Simulation summary

## ZrMn4B2 [Cmmm]
r²SCAN results
magnetic moment: 0.0 μB/atom

## Sc-Rh-Ga compound Sc$_{4}$RhGa$_{3}$ [P4/mmm], (1 1 0) facet, film 9.3 angstroms in thickness
PBEsol results
calculated band gap: 0.0 eV

## Mo-Nb-In compound MoNb$_{6}$In [Pm-3]
SevenNet-0 (machine-learned potential) results
formation energy: 0.0 eV/atom

## manganese vanadium oxide (MnV$_{2}$O$_{6}$) [C2/m]
r2SCAN+U results
quadrupole coupling size (V): 2.03 MHz
highest NQR line (V): 0.434 MHz

## Zr2Zn15Al2 [R-3m]
r²SCAN results
unscreened plasma energy of free electrons: 3.92 eV
least unscreened plasma energy over polarisations: 3.76 eV
lowest plasmon: 13.40 eV
sunlight absorbed by an opaque piece: 40 %
daylight through a 10 nm film: 14 %
width of hyperbolic range: 0.00 eV

## zinc indium chloride (ZnIn$_{2}$Cl$_{8}$) [C2/m]
r²SCAN results
r2SCAN gap without the coupling: 3.43 eV

## ruthenium silicide (Ru$_{5}$Si$_{3}$) [Pbam]
r²SCAN results
percent change of axes for 1 percent of volume (a): 0.52
percent change of axes for 1 percent of volume (b): 0.29
percent change of axes for 1 percent of volume (c): 0.19

## AgCu2VSe4 [P-42m]
r²SCAN results
nearest neighbours (V–Se): 2.36 Å
nearest neighbours (Cu–Se): 2.38 Å
nearest neighbours (Ag–Se): 2.61 Å

## SnSTe [I2$_{1}$2$_{1}$2$_{1}$], -2% uniaxial deformation along [100]
PBEsol results
calculated band gap: 0.4 eV

## rhombohedral BaCN$_{2}$
r²SCAN results
density: 3.68 g/cm³
energy above competing phases: 53 meV/atom
cohesive energy: 5.70 eV/atom
experimental value: BaCN2 (orthorhombic, Pn21a or Pnma): density 3.11 g/cm³ (single crystal, X-ray density, X-ray diffraction)

## mercury indium telluride (HgIn$_{4}$Te$_{3}$) [P2/c]
r2SCAN+rVV10, with independent particles results
film's extinction coefficient k at 193 nm: 1.76
film's refractive index n at 193 nm: 0.92

## Ca-Co-Au compound Ca$_{2}$Co$_{3}$Au [R-3m], (10-10) in-plane biaxial strain of +2%
r²SCAN results
remark: without LO-TO splitting
highest zone-center phonon: 235 cm-1

## BaCa(CO$_{3}$)$_{2}$ [C2/c]
HSE06 results
calculated band gap: 6.8 eV

## lanthanum cobalt rhodium germanide (LaCoRhGe$_{2}$) [I-4m2]
r²SCAN results
states at the Fermi level per eV per atom of its element (La 5d): 0.74
states at the Fermi level per eV per atom of its element (La 4f): 0.074
states at the Fermi level per eV per atom of its element (Co 3d): 0.67
states at the Fermi level per eV per atom of its element (Rh 4d): 0.50
states at the Fermi level per eV per atom of its element (Ge 4s): 0.030
states at the Fermi level per eV per atom of its element (Ge 4p): 0.31

## lanthanum silver antimonide (LaAgSb$_{2}$) [P4/nmm]
r²SCAN results
plasma energy: 4.5 eV
root mean square Fermi speed: 1.04 ×10⁶ m/s
coupling weighted logarithmic mean phonon energy: 8.2 meV
coupling weighted root mean square phonon energy: 10 meV
lambda times mean square phonon energy: 40 meV²
phonon energy below which half of lambda lies: 9.0 meV
experimental value: plasma energy 5.01 eV (single crystal, in the basal plane, 295 K, reflectivity)

## strontium beryllium phosphide (Sr$_{2}$BeP$_{2}$) [Cmc2$_{1}$]
LDA results
remark: doubtful: it includes the strain energy of another functional's geometry
formation energy: -0.9 eV/atom

## ZnVP$_{2}$O$_{7}$ [P2$_{1}$/c]
r2SCAN+U results
bulk over shear modulus: 2.18
longitudinal sound speed: 7.34 km/s
transverse sound speed: 3.92 km/s
mean sound speed: 4.37 km/s
Debye temperature: 582 K
minimum lattice thermal conductivity: 1.7 W/(m K)

## Ba-Ag-Al compound BaAg$_{2}$Al$_{3}$ [C2/m]
r²SCAN results
volume: 23 Å³/atom

## Mn-Co-Pt-Pd compound Mn$_{2}$CoPt$_{2}$Pd$_{3}$ [Amm2], P = 10 GPa
PET-OMat-S (machine-learned potential) results
volume: 13 Å³/atom

## Ag$_{2}$MnSiSe$_{4}$ [Pmn2$_{1}$]
HSE06 results
calculated least direct gap: 2.01 eV

## silver copper bromide (Ag$_{5}$CuBr$_{8}$) [I-4]
r2SCAN+rVV10 results
nearest neighbours (Cu–Br): 2.42 Å
nearest neighbours (Ag–Br): 2.71 Å

## C$_{30}$H$_{24}$N$_{4}$O$_{2}$ [P1]
r2SCAN+rVV10 results
energy above hull: 189 meV/atom
cohesive energy: 5.26 eV/atom
density: 1.38 g/cm³

## Zn2STe [R3m], +3.6% shear strain between [0001] and [1-100]
Stillinger-Weber (force field) results
energy relative to the unstrained cell: 2.582 meV/atom
shear stress: 0.948 GPa

## lanthanum ruthenium silicide (LaRu$_{2}$Si) [Cmcm], P = 16 GPa
PET-MAD-S 1.6 (machine-learned potential) results
volume: 17 Å³/atom

## magnesium tin telluride (MgSn$_{3}$Te$_{4}$) [P4/mmm]
r2SCAN+rVV10 results
mean phonon frequency: 87 cm-1
Debye temperature of the mean phonon frequency: 167 K
widest phonon gap: 0 cm-1
zero point energy: 16.2 meV/atom
isochoric specific heat at 298 K: 0.220 J/(g K)

## Y-Cu-Au-Sn compound Y$_{2}$CuAuSn$_{2}$ [Pm]
r²SCAN results
formation energy: -0.8 eV/atom

## SiS$_{2}$ [P2$_{1}$/c]
HSEsol results
electron effective mass: 0.54 m_e

## zinc hafnium oxide (ZnHfO$_{3}$) [R-3]
PBE0 results
remark: without LO-TO splitting
highest zone-center phonon: 674 cm-1

## Hf-Zr-Ir-In compound HfZr$_{2}$Ir$_{2}$In$_{3}$ [Amm2]
r²SCAN results
mean Bader charge (Hf): 1.64 e
mean Bader charge (Zr): 1.59 e
mean Bader charge (Ir): -1.93 e
mean Bader charge (In): -0.32 e

## copper gallium aluminum selenide (Cu$_{2}$GaAlSe$_{4}$) [I-42m], fluorine-for-selenium substitution ($\mathrm{F_{Se}}$)
r2SCAN with HSE06 band edges results
zero phonon line (hole capture at charge 0): 0.84 eV
relaxation energy (hole capture at charge 0): 0.43 eV
mean phonon energy (hole capture at charge 0): 16 meV
lower bound on the Huang Rhys factor (hole capture at charge 0): 27.8
classical barrier to nonradiative capture (hole capture at charge 0): 0.10 eV
emission peak if radiative (hole capture at charge 0): 0.41 eV

## In4As3P [Pmm2], neutral As vacancy, site 1c at 0.5 0 0.25, As-rich
r2SCAN+rVV10 results
formation energy: 2.7 eV

## CsAuO2 [C2/m]
HLE17 results
hole mass (harmonic mean over directions): 1.710 m_e